First-principles data

Sr [Fm-3m]
functional: DFT (PBEsol)
mean coefficient of linear thermal expansion at T = 300 K: 21.44 10⁻⁶/K
Grüneisen parameter at 300 K: 1.017
constant-pressure heat capacity at 300 K: 25.16 J/(mol K)
third-law entropy at 298.15 K: 52.65 J/(mol K)
lab value: linear thermal expansion coefficient = 23 10⁻⁶/K, Grüneisen parameter = 0.93, heat capacity = 25.4 J/(mol K) (273 to 373 K, mean over 0-100 C), standard entropy = 52.3 J/(mol K) (α, 298 K)

B1 LiCl
functional: DFT (PBE)
mean coefficient of linear thermal expansion at T = 300 K: 50.29 10⁻⁶/K
Grüneisen parameter at 300 K: 2.131
constant-pressure heat capacity at 300 K: 50.96 J/(mol K)
third-law entropy at 298.15 K: 61.62 J/(mol K)
lab value: linear thermal expansion coefficient = 44 10⁻⁶/K, Grüneisen parameter = 1.52 (298 K, thermal expansion), heat capacity = 47.99 J/(mol K) (298 K), standard entropy = 59.3 J/(mol K) (298.15 K, evaluated compilation)

beta-cristobalite SiO2 [I-42d]
functional: PET-OMAD-S (machine-learned potential)
remark: doubtful: the k-mesh, or the interpolation on it, may be too coarse
mean coefficient of linear thermal expansion at T = 300 K: 13.31 10⁻⁶/K
linear thermal expansion coefficient perpendicular to the c axis at 300 K: 18.57 10⁻⁶/K
linear thermal expansion coefficient parallel to the c axis at 300 K: 2.799 10⁻⁶/K
Grüneisen parameter at 300 K: 0.503
constant-pressure heat capacity at 300 K: 45.90 J/(mol K)
third-law entropy at 298.15 K: 43.38 J/(mol K)
lab value: SiO2 (amorphous): linear thermal expansion coefficient = 0.5 10⁻⁶/K (300 K), heat capacity = 44.4 J/(mol K); SiO2 (cristobalite): standard entropy = 42.7 J/(mol K) (298 K); SiO2 (low quartz, P3121): linear thermal expansion coefficient = 14 10⁻⁶/K (along c, 273 to 833 K); SiO2 (quartz, P3121): linear thermal expansion coefficient = 14 10⁻⁶/K (in the basal plane, 273 to 373 K); SiO2 (α-quartz, P3121): Grüneisen parameter = 0.668 (293 K, from measured expansion, bulk modulus and heat capacity)

rock-salt ZrN [Fm-3m]
functional: DFT (PBEsol)
mean coefficient of linear thermal expansion at T = 300 K: 6.099 10⁻⁶/K
Grüneisen parameter at 300 K: 1.779
constant-pressure heat capacity at 300 K: 39.92 J/(mol K)
third-law entropy at 298.15 K: 37.30 J/(mol K)
lab value: linear thermal expansion coefficient = 7.2 10⁻⁶/K (B1 (NaCl)), heat capacity = 39.6 J/(mol K) (rock salt), standard entropy = 9.29 cal/(mol K) (S(298.15 K) - S(0 K))

LuZr2B6 [R-3m]
functional: PET-OMAD-S (machine-learned potential)
mean coefficient of linear thermal expansion at T = 300 K: 10.58 10⁻⁶/K
Grüneisen parameter at 300 K: 2.635
constant-pressure heat capacity at 300 K: 156.69 J/(mol K)
third-law entropy at 298.15 K: 129.96 J/(mol K)

ferroelectric LiNbO3 [R3c]
functional: DFT (PBEsol)
mean coefficient of linear thermal expansion at T = 300 K: 12.13 10⁻⁶/K
Grüneisen parameter at 300 K: 1.382
constant-pressure heat capacity at 300 K: 96.70 J/(mol K)
third-law entropy at 298.15 K: 87.65 J/(mol K)
lab value: linear thermal expansion coefficient = 11.1 10⁻⁶/K (polycrystal, 293 K), heat capacity = 95.7 J/(mol K) (300 K), standard entropy = 85.4 J/(mol K) (hexagonal, 298 K)

Al3GaP4 [P-43m]
functional: DFT (PBEsol)
mean coefficient of linear thermal expansion at T = 300 K: 3.362 10⁻⁶/K
Grüneisen parameter at 300 K: 0.512
constant-pressure heat capacity at 300 K: 167.68 J/(mol K)
third-law entropy at 298.15 K: 180.16 J/(mol K)

Y2BiAs [P4/mmm]
functional: PET-OMAD-S (machine-learned potential)
mean coefficient of linear thermal expansion at T = 300 K: 14.78 10⁻⁶/K
Grüneisen parameter at 300 K: 1.925
constant-pressure heat capacity at 300 K: 99.04 J/(mol K)
third-law entropy at 298.15 K: 159.64 J/(mol K)

Zr3NbC4 [Pm-3m]
functional: DFT (PBEsol)
mean coefficient of linear thermal expansion at T = 300 K: 6.113 10⁻⁶/K
Grüneisen parameter at 300 K: 1.839
constant-pressure heat capacity at 300 K: 152.64 J/(mol K)
third-law entropy at 298.15 K: 136.32 J/(mol K)

B1 HfN
functional: DFT (PBEsol)
mean coefficient of linear thermal expansion at T = 300 K: 6.078 10⁻⁶/K
Grüneisen parameter at 300 K: 1.839
constant-pressure heat capacity at 300 K: 40.02 J/(mol K)
third-law entropy at 298.15 K: 44.14 J/(mol K)
lab value: linear thermal expansion coefficient = 6.9 10⁻⁶/K (293 to 1373 K, porosity 3.1%), heat capacity = 39.4 J/(mol K) (298.15 K), standard entropy = 45.66 J/(mol K) (298 K)

AuCu3-type LaSn3
functional: PET-OMAD-S (machine-learned potential)
mean coefficient of linear thermal expansion at T = 300 K: 18.35 10⁻⁶/K
Grüneisen parameter at 300 K: 2.100
constant-pressure heat capacity at 300 K: 101.68 J/(mol K)
third-law entropy at 298.15 K: 197.32 J/(mol K)
lab value: linear thermal expansion coefficient = 18.8 10⁻⁶/K (293 K)

InTe [Fm-3m]
functional: PET-OMAD-S (machine-learned potential)
mean coefficient of linear thermal expansion at T = 300 K: 24.21 10⁻⁶/K
Grüneisen parameter at 300 K: 2.339
constant-pressure heat capacity at 300 K: 51.72 J/(mol K)
third-law entropy at 298.15 K: 100.84 J/(mol K)
lab value: InTe (I4/mcm): heat capacity = 50.68 J/(mol K) (298.15 K, adiabatic calorimetry), standard entropy = 105.7 J/(mol K) (298 K)

CsCl-type CsBr
functional: DFT-LDA
mean coefficient of linear thermal expansion at T = 300 K: 37.13 10⁻⁶/K
Grüneisen parameter at 300 K: 2.058
constant-pressure heat capacity at 300 K: 52.80 J/(mol K)
third-law entropy at 298.15 K: 108.40 J/(mol K)
lab value: linear thermal expansion coefficient = 48 10⁻⁶/K (cubic, single crystal), Grüneisen parameter = 1.956 (CsCl structure, 300 K), heat capacity = 51.76 J/(mol K) (298 K), standard entropy = 113 J/(mol K) (298 K)

ZnSe, under 1 GPa
functional: DFT (PBE)
mean coefficient of linear thermal expansion at T = 300 K: 7.622 10⁻⁶/K
Grüneisen parameter at 300 K: 0.827
constant-pressure heat capacity at 300 K: 47.72 J/(mol K)
third-law entropy at 298.15 K: 73.72 J/(mol K)
lab value: ZnSe (F-43m) at ambient pressure: linear thermal expansion coefficient = 7.1 10⁻⁶/K (300 K), heat capacity = 51.4 J/(mol K); ZnSe (cubic, F-43m) at ambient pressure: standard entropy = 71.1 J/(mol K) (298 K); ZnSe (zincblende, F-43m) at ambient pressure: Grüneisen parameter = 0 (low-temperature limit, from thermal expansion)

zincblende BeS [F-43m]
functional: PET-OMAD-S (machine-learned potential)
mean coefficient of linear thermal expansion at T = 300 K: 5.721 10⁻⁶/K
Grüneisen parameter at 300 K: 0.750
constant-pressure heat capacity at 300 K: 36.36 J/(mol K)
third-law entropy at 298.15 K: 30.64 J/(mol K)
lab value: heat capacity = 34 J/(mol K) (298 K), standard entropy = 34 J/(mol K) (298 K)

CaPb3Se4 [Pm-3m]
functional: PET-OMAD-S (machine-learned potential)
mean coefficient of linear thermal expansion at T = 300 K: 18.59 10⁻⁶/K
Grüneisen parameter at 300 K: 1.833
constant-pressure heat capacity at 300 K: 201.76 J/(mol K)
third-law entropy at 298.15 K: 384.48 J/(mol K)